compound; symmetry; system; theory; result; experiment
Li3AsSe3S; Cm; cell parameters taken from Li3SbSe3S; HSE06; theoretical smallest valence-to-conduction band gap at the same k-point 2.469 eV; -
sodium hydride (NaH); Fm-3m; -; r²SCANh; volume per atom 13.8 A^3/atom; volume = 14.53 Å³/atom (diffraction)
Co4AuSe8; F-43m; -; r²SCAN; "average Bader volume per Co atom 10.4 Å3; average Bader volume per Au atom 24.6 Å3; average Bader volume per Se atom 23.5 Å3"; -
magnesium cyanamide (MgCN2); R-3m; -; derived from diffusion Monte Carlo on cohesion (with LDA's fixed nodes) and from the RPA on formation and cohesion (on r²SCAN's orbitals); RPA underestimate of E_coh 0.27 eV per atom; -
AgH4C2N3Se2; P21/c; -; rVV10; ΔE_f -0.06 eV per atom; -
ScCoB4; Pbam; -; r²SCAN; volume per atom 8.6 A^3/atom; -
Li3NbO4; I-43m; (110) surface, ending in Li2O2 over Li2Nb, from the bulk band edges; HSE06; surface electron affinity χ 1.76 eV; -
Ru3Sn7; Im-3m; -; r²SCAN; ΔE_f -0.17 eV per atom; -